Computed values

formula; symmetry; system; functional; remark; result; experiment
trigonal Ca2NiMnO6; P312; -; r2SCAN+U; -; "Ca-projected ⟨ω_ph⟩ 219 1/cm; Ni-projected ⟨ω_ph⟩ 365 1/cm; Mn-projected ⟨ω_ph⟩ 351 1/cm; O-projected ⟨ω_ph⟩ 452 1/cm"; -
cubic ordered Sr0.5Ca0.5Ir2; F-43m; -; r²SCAN; -; "single-crystal elastic constant C11 237 GPa; single-crystal elastic constant C12 135 GPa; single-crystal elastic constant C44 72.4 GPa"; -
rhombohedral In3Ga4P4As3; R3m; -; r²SCAN; -; computed minimum vertical band gap 0.511 eV; -
monoclinic Tl2TiCl2F4; C2/m; -; r²SCAN; -; "average atomic basin volume of thallium from Bader analysis 29.1 Å3; average atomic basin volume of titanium from Bader analysis 7.0 Å3; average atomic basin volume of chlorine from Bader analysis 28.1 Å3; average atomic basin volume of fluorine from Bader analysis 15.6 Å3"; -
hexagonal PdPo; P63/mmc; -; r²SCAN; -; mean atomic volume 23.5 Å^3/atom; -
orthorhombic C8H8Cl2N4Zn; Ccce; -; r2SCAN+rVV10 shifted to the HSE06 gap; -; "refractive index extrapolated to infinite wavelength 1.75; optical permittivity ε_opt 3.07; 589 nm refractive index 1.79; Δn(λ → ∞) 0.018; birefringence (λ = 589 nm) 0.014; Abbe no. 24"; -
TaCrMn; Imma; -; r²SCAN; -; B_0 188 GPa; -
triclinic SrCo(PO4)2; P-1; -; r2SCAN+U; -; "zz component of the Sr electric-field-gradient tensor in its principal axis system 4.46 ×10²¹ V/m²; quadrupole asymmetry parameter for strontium 0.22; magnitude of e²qQ/h at the Sr site 32.9 MHz; highest zero-field quadrupole resonance frequency of the Sr nuclei 5.46 MHz; zz component of the Co electric-field-gradient tensor in its principal axis system 13.9 ×10²¹ V/m²; quadrupole asymmetry parameter for cobalt 0.23"; -
triclinic In(SeO3)(OH); P-1; Mg_{In} defect, crystallographic site 2i, (x, y, z) = (0.31, 0.69, 0.49); r2SCAN with HSE06 band edges; further charges may be stable; "no. of unpaired electrons for defect charge +2 1; no. of unpaired electrons for defect charge 0 1; no. of unpaired electrons for defect charge -1 0.00"; -
monoclinic Sr3Pd4Si2; C2/m; -; r²SCAN; -; "modulus of rigidity 22.1 GPa; Young's modulus E 59.9 GPa; Poisson's ratio σ 0.35; mass density 6.13 g/cm³; bulk modulus 67.2 GPa; universal anisotropy index (5G_V/G_R + K_V/K_R − 6) 0.89"; -
CrRu2Pb; R-3m; -; r²SCAN; -; total magnetic moment per atom 0.00 μ_B/atom; -
hexagonal ScAgSn; P-62m; -; HSE06 with spin–orbit coupling; -; "intrinsic σ/τ along the a axis at 300 K 37 ×10¹⁸ per Ω m s; intrinsic σ/τ along the a axis at 600 K 36 ×10¹⁸ per Ω m s; intrinsic σ/τ along the a axis at 900 K 38 ×10¹⁸ per Ω m s; intrinsic σ/τ along c at 300 K 82 ×10¹⁸ per Ω m s; intrinsic σ/τ along c at 600 K 85 ×10¹⁸ per Ω m s; intrinsic σ/τ along c at 900 K 90 ×10¹⁸ per Ω m s"; -
rhombohedral Sr3Rh7Cu2; R-3m; under 10 GPa; BEEF-vdW; -; computed electronic band gap 0.00 eV; -
orthorhombic Sr3PbH2; Cmcm; -; r2SCAN+rVV10; -; mean atomic volume 27.0 Å^3/atom; -
MgHfN2; Pnma; -; r²SCAN; -; constant-volume specific heat capacity at 298 K 0.320 J g⁻¹ K⁻¹; -
orthorhombic ordered Mg0.75Zn0.25Se; Amm2; -; r²SCAN; -; formation enthalpy -1.27 eV per atom; -
cubic Mg4Au4GaHg3; P-43m; -; AM05; -; mean atomic volume 21.8 Å^3/atom; -
monoclinic GaIrS3; P21/m; -; r2SCAN+rVV10; -; "exfoliation energy 18.7 meV/Å^2; E_exf per atom 41 meV/atom; single-layer ionisation potential 5.75 eV"; -
monoclinic AgAuO2; C2/m; -; r²SCAN; -; mean atomic volume 14.5 Å^3/atom; -
Y3PtGa3Si2; P-62m; -; SevenNet-0 (machine-learned potential); -; formation enthalpy -0.82 eV per atom; -
zinc-blende HgSe; F-43m; +1% biaxial strain in the (110) plane; r²SCAN; without LO-TO splitting; top zone-centre optical mode 114 1/cm; unstrained HgSe (F-43m): highest zone-centre phonon 133 cm⁻¹ (90 K, Raman scattering)
Sr2MnNi3Ge4; P-4m2; -; r²SCAN; -; "magnitude of e²qQ/h at the Mn site 15.0 MHz; highest zero-field quadrupole resonance frequency of the Mn nuclei 4.51 MHz"; -
gamma′-GaSe; -; -; HSE06; -; computed electronic band gap 1.70 eV; GaSe (layered): band gap 2.05 eV (300 K, direct)
Ba2BiNbO6; R-3; -; r2SCAN+rVV10; -; computed electronic band gap 2.38 eV; Ba2BiNbO6 (double perovskite, R-3): band gap 2.8 eV (film, 300 K, UV-vis-NIR absorption)
monoclinic LiGaW2O8; P2/c; n-type carriers; r2SCAN with spin–orbit coupling; The electrons are so heavy that they may hop rather than move in bands, which the calculation assumes; "S (900 K, doping 1e+18 cm⁻³) -811 uV/K; S (900 K, doping 1e+19 cm⁻³) -613 uV/K; S (900 K, doping 1e+20 cm⁻³) -414 uV/K; S (900 K, doping 1e+21 cm⁻³) -216 uV/K"; -
tetragonal Y2TaRu5Si2; P4/mbm; -; r²SCAN; -; "N(E_F) with SOC 0.29 per eV per atom; atomization energy per atom with SOC 6.28 eV per atom"; -
hexagonal YCo6Si4; P-6m2; -; r²SCAN; -; mean atomic volume 12.1 Å^3/atom; -
hexagonal NaAmO2(CO3); P63/mmc; -; r²SCAN; -; formation enthalpy -2.07 eV per atom; -
Cmcm CsCuO(010) on P-3m1 BaMg2As2(0001), fit 2; -; -; r2SCAN+rVV10; -; "work of separation (WoS) 0.684 J m-2; minimum interfacial distance 1.99 Å; dipole-induced potential shift at the interface -3.06 eV"; -
trigonal MgPd6Cu2; P-3m1; -; r²SCAN; -; "zz component of the Mg electric-field-gradient tensor in its principal axis system -0.35 ×10²¹ V/m²; quadrupole asymmetry parameter for magnesium 0.00; magnitude of e²qQ/h at the Mg site 1.70 MHz; highest zero-field quadrupole resonance frequency of the Mg nuclei 0.510 MHz; zz component of the Cu electric-field-gradient tensor in its principal axis system 0.36 ×10²¹ V/m²; quadrupole asymmetry parameter for copper 0.00"; -
tetragonal SrAg2GaS4; I-42m; -; r²SCAN; -; "zz component of the Ag electric-field-gradient tensor in its principal axis system 10.5 ×10²¹ V/m²; quadrupole asymmetry parameter for silver 0.00; zz component of the Sr electric-field-gradient tensor in its principal axis system -3.02 ×10²¹ V/m²; quadrupole asymmetry parameter for strontium 0.00; magnitude of e²qQ/h at the Sr site 22.2 MHz; highest zero-field quadrupole resonance frequency of the Sr nuclei 3.71 MHz"; -
orthorhombic ErPtAl; Pnma; -; r²SCAN; -; formation enthalpy -1.28 eV per atom; -